Computed values

r2SCAN+rVV10 run on CdS (cadmium sulfide) in P42/mnm, at 300 K finished: median mean free path (MFP) of heat-conducting phonons = 28 nm, median v_g of heat-carrying phonons = 1.6 km/s, median relaxation time of heat-carrying phonons = 15 ps
r2SCAN run on Sr2Ni3PdSb4 in P-4m2 finished: Pd quadrupolar coupling magnitude = 13.7 MHz, highest nuclear quadrupole resonance frequency of palladium = 4.10 MHz
r2SCAN run on Ag2BiScS4 in P2/m finished: frequency ω of the strongest infrared-active mode = 157 cm-1, absolute infrared intensity of the most intense band = 1703 km/mol, total infrared intensity = 5302 km/mol, highest LO frequency of the IR-active modes = 296 cm-1
PBEsol run on RuRhAl2 in Fm-3m, (111) face finished: γ_surf = 2.99 J/m^2
PET-MAD-S 1.6 (machine-learned potential) run on Mg2PN3 in Cmc21, -1% biaxial strain in the (100) plane finished: volume = 10.6 Å^3/atom; vs lab value: unstrained Mg2PN3 (Cmc21): volume 10.87 Å³/atom (diffraction)
HSE06 run on V3SbO10 in Pc finished: calculated E_g = 2.84 eV
r2SCAN run on SmV2O6(IO3) in Pbcm finished: volume = 13.8 Å^3/atom; vs lab value: volume 13.73 Å³/atom (100 K, diffraction)
r2SCAN run on Ge3Sb4O12 in I-43d finished: electric field gradient (EFG) V_zz at germanium nuclei = -0.36 ×10²¹ V/m², asymmetry parameter of the electric field gradient at Ge = 0.00, Ge quadrupolar coupling magnitude = 1.70 MHz, highest nuclear quadrupole resonance frequency of germanium = 0.284 MHz, electric field gradient (EFG) V_zz at antimony nuclei = -36.7 ×10²¹ V/m², asymmetry parameter of the electric field gradient at Sb = 0.00
r2SCAN with spin–orbit coupling run on C7H10NO6P in P-1 finished: energy separation of the spin-split valence bands = 0.00 meV, valence-band spin-splitting coefficient α = 0.00 eV Å, conduction-electron spin splitting = 0.00 meV, spin-splitting parameter α of the conduction band = 0.00 eV Å
HSEsol run on Sr2AlNbO6 in Fm-3m (remark: of the electrons alone, at long wavelengths) finished: n = 2.01, n_max − n_min = 0.000
r2SCAN run on BaTcO4 in I41/a finished: heat of formation = -2.25 eV per atom
r2SCAN run on K3VO4 (potassium orthovanadate) in I-42m finished: electric field gradient (EFG) V_zz at vanadium nuclei = 0.88 ×10²¹ V/m², asymmetry parameter of the electric field gradient at V = 0.00, V quadrupolar coupling magnitude = 1.10 MHz, highest nuclear quadrupole resonance frequency of vanadium = 0.236 MHz, electric field gradient (EFG) V_zz at oxygen nuclei = 1.74 ×10²¹ V/m², asymmetry parameter of the electric field gradient at O = 0.59